Simulation summary

- magnesium cadmium sulfide MgCd$_{2}$S$_{3}$ (Immm): PBEsol+D3 computed band gap E$_{g}$ 0.5 eV
- cesium indium arsenide Cs$_{3}$InAs$_{2}$ (Ibam): r2SCAN+rVV10 computed band gap E$_{g}$ 0.8 eV
- ScNbO$_{4}$ (scandium niobate) (C2/m), under biaxial strain of +1.6% in the (001) plane: GGA-PBEsol computed band gap E$_{g}$ 3.2 eV; vs experiment: unstrained ScNbO4 (monoclinic wolframite-type, P2/c): band gap 4.8 eV (powder, UV-vis diffuse reflectance)
- hexagonal GaInO$_{3}$ (P6$_{3}$/mmc): HSE computed band gap E$_{g}$ 3.3 eV; vs experiment: GaInO3 (β-Ga2O3 type, C2/m): band gap 3.3 eV (approximate)
- C6H4BrNO3 (P21/c), at 1 GPa: HSE06+D3 computed band gap E$_{g}$ 2.3 eV
- intermetallic PdAl$_{2}$ (Fm$\bar{3}$m): HSE12 computed band gap E$_{g}$ 0.0 eV
- nickel titanium oxide Ni$_{5}$Ti$_{3}$O$_{12}$ (R3): r2SCANh computed band gap E$_{g}$ 1.8 eV
- TlCuBr5 (C2/c): HSE computed band gap E$_{g}$ 1.4 eV